Computed values

LiPa$_8$S$_{17}$ [#12] was studied in DFT (r2SCAN), where its magnetization equals 0.14 T and its spin polarization P at the Fermi energy equals 100 %.
F on Te's site in Zn2TeSe [Cm] (site 2a at 0.43 0 0.8, in the growth that favours it most) was studied in r2SCAN+rVV10 with HSE06 band edges, where its defect formation energy at the valence band maximum (q = +1) equals 0.54 eV, its defect formation energy at the valence band maximum (q = 0) equals 2.38 eV and its defect formation energy at the valence band maximum (q = -1) equals 3.23 eV.
AcPaS4 [P4/mmm] (at 300 K) was studied in r2SCAN+rVV10, where its median phonon mean free path for heat conduction equals 28 nm, its median phonon group velocity (heat-carrying modes) equals 2.6 km/s and its median τ of heat-carrying phonons equals 12 ps.
Within r2SCAN+rVV10, ZnIn$_4$P$_4$S [#160] (at 300 kelvin) is found to have a κ$_L$ along a of 12 W/(m·K), a lattice thermal conductivity along [010] of 12 W/(m·K) and a κ$_L$ along c of 13 W/(m·K).
Within DFT (r2SCAN), Ac3Al5SnO14 [P321] is found to have an electron occupation of the 5s subshell per tin atom of 0.6, an occupied Sn 5s band center relative to the valence band maximum of -5.91 eV, an electron occupation of the 5p subshell per tin atom of 0.9, an occupied Sn 5p band center relative to the valence band maximum of -3.29 eV, an electron occupation of the 2p subshell per oxygen atom of 5.1 and an occupied O 2p band center relative to the valence band maximum of -1.85 eV.
Within DFT (r2SCAN), NbTeO$_5$ [#1] is found to have a 11 component of the elastic stiffness tensor in Voigt notation of 130 GPa, a 12 component of the elastic stiffness tensor in Voigt notation of 74.7 GPa, a 13 component of the elastic stiffness tensor in Voigt notation of 52.6 GPa, a 22 component of the elastic stiffness tensor in Voigt notation of 233 GPa, a 23 component of the elastic stiffness tensor in Voigt notation of 104 GPa and a 33 component of the elastic stiffness tensor in Voigt notation of 268 GPa.
Within DFT (r2SCAN), MoCrIr$_2$ [#123] is found to have an intensity reflection coefficient at 450 nm of 59 %, an intensity reflection coefficient at 550 nm of 63 %, an intensity reflection coefficient at 633 nm of 64 % and an intensity reflection coefficient at 650 nm of 64 %.
Within r2SCAN+rVV10, molybdenum dissolved at low concentration in hexagonal Sb$_2$Te (remark: it replaces Sb; with a chemical potential of 0.0 eV for the replaced atom) is found to have an E$_{sol}$ relative to the pure solute element of 0.42 eV.
Rb$_2$VF$_6$ [#71] was studied in r2SCAN+U, where its Curie point temperature equals 0.24 K, its magnetic transition temperature (MFA) equals 0.32 K, its Θ$_{CW}$ equals 0.32 K, its spin wave (SW) bandwidth W$_{SW}$ equals 0.38 meV, its magnon stiffness constant D equals 0.85 meV Å² and its exchange stiffness A equals 0.00 pJ/m.
Within hybrid DFT (HSE06), U$_3$Co$_3$Sb$_4$ [#220] is found to have a computed E$_{gap}$ of 0.00 eV. Measurements on U3Co3Sb4 (I-43d) find a band gap of 0 eV (metallic, no gap).
Within DFT (r2SCAN), the La$_2$Te$_4$O$_{11}$ (101) surface [#15] (outermost layer Te, subsurface O) is found to have a Δz of surface Te (positive away from the slab center) of 0.02 Å.
Within hybrid DFT (HSE06), Li$_2$AgPaS$_4$ [#10] is found to have a computed E$_{gap}$ of 1.45 eV.
Within r2SCAN+U, the Hg$_3$NiO$_5$ (010) surface [#15] (spin polarisation off) is found to have a VBM depth below vacuum of 5.39 eV.
Within PET-OMAD-S (machine-learned potential), LaScZn2 [Fm-3m] is found to have a bulk modulus B of 61 GPa.
the Na$_2$(O$_2$)Br (101) surface [#15] was studied in r2SCAN+rVV10, where its surface energy equals 0.25 J/m2.
tetragonal GeO$_2$ (100)/ThOTe (001) was studied in r2SCAN+rVV10, where its work of separation (WoS) equals 0.24 J/m2, its minimum interfacial distance equals 3.27 Å and its interface dipole Δ equals 0.43 eV.